Calculated properties

[HSE06@PBE] rock-salt SrO, +1% biaxial strain parallel to (111), zero out-of-plane strain: calculated minimum direct energy gap = 5.105 eV; vs experiment: unstrained SrO (NaCl structure, Fm-3m): smallest direct gap 5.79 eV (2 K, at X)
[HSE] YBO3 (Pnma), at 3 GPa: calculated minimum direct energy gap = 6.655 eV
[HSE06@PBE] defect chalcopyrite HgGa2S4 (I-4): calculated minimum direct energy gap = 2.686 eV; vs experiment: smallest direct gap 2.85 eV (single crystal, 300 K, approximate, onset of direct transitions, Schottky barrier photosensitivity spectrum)
[GLLB-SC] Ga2AlSb3 (I-4m2): calculated minimum direct energy gap = 0.835 eV
[PBE0+D3(BJ)] cuprite (Cu2O), (111) face, 12.2-Å-thick slab: calculated minimum direct energy gap = 2.581 eV; vs experiment: bulk Cu2O (cuprite, Pn-3m): band gap 2.1 eV
[LDA] zinc-blende GaP (#216), ε_biax = +0.5% in the (001) plane: calculated minimum direct energy gap = 1.584 eV; vs experiment: unstrained GaP (F-43m): smallest direct gap 2.88 eV (0 K, optical absorption)
[HSE06@PBE] GaAl2BN4 (#121), +1.6% biaxial strain parallel to (100), zero out-of-plane strain: calculated minimum direct energy gap = 4.300 eV
[GGA-PBEsol] rutile-type ZnF2: calculated minimum direct energy gap = 3.443 eV; vs experiment: band gap 7.0 eV
[r²SCAN] CaCAs2 (#166): calculated minimum direct energy gap = 0.914 eV
[HSE06@PBE] Rb3CsCl3I (Pm-3m): calculated minimum direct energy gap = 5.383 eV
[GGA-PBEsol] TlGaSe2 (#140), keeping the TlInSe2 lattice: calculated minimum direct energy gap = 0.552 eV
[HSE06@PBE] KLaS2 (#166), ε_biax = +3% in the (0001) plane: calculated minimum direct energy gap = 3.936 eV
[GLLB-SC] WMoS3Se (Cm), sheet, 2 layers: calculated minimum direct energy gap = 1.758 eV
[B3LYP] α-MgH2: calculated minimum direct energy gap = 6.475 eV
[TASK] 3C-SiC (F-43m): calculated minimum direct energy gap = 5.550 eV; vs experiment: smallest direct gap 6.0 eV (cubic, 300 K)
[PBE0] zinc-blende HgS, keeping the CdS lattice: calculated minimum direct energy gap = 1.195 eV; vs experiment: HgS (F-43m): optical gap 0.54 eV (film, absorption edge from transmission and reflection)
[PBE0@PBE] MgZnO2 (#166): calculated minimum direct energy gap = 5.570 eV; vs experiment: MgZnO2 (alloy, P63mc): band gap 4.5 eV (film)
[GW (G₀W₀@PBE)] rock-salt KF: calculated minimum direct energy gap = 10.30 eV; vs experiment: band gap 11.0 eV
[HSE] half-Heusler LiInSi: calculated minimum direct energy gap = 1.347 eV
[GW (G₀W₀@PBEsol)] LiScS2 (#166): calculated minimum direct energy gap = 4.175 eV
[GW (G₀W₀@PBE)] LaAlH6 (R-3m), +0.5% biaxial strain in the (0001) plane: calculated minimum direct energy gap = 4.623 eV
[GW (G₀W₀@PBE)] sphalerite (ZnS), shear strain of +6.75% between the [001] and [110] directions: calculated minimum direct energy gap = 3.122 eV; vs experiment: unstrained ZnS (cubic, F-43m): band gap 3.68 eV (298 K)
[HSE] zinc-blende CdSe: calculated minimum direct energy gap = 1.239 eV; vs experiment: band gap 1.7 eV (zincblende, 300 K)
[LDA] chalcopyrite CdGeP2 (#122): calculated minimum direct energy gap = 0.838 eV; vs experiment: band gap 1.72 eV (chalcopyrite)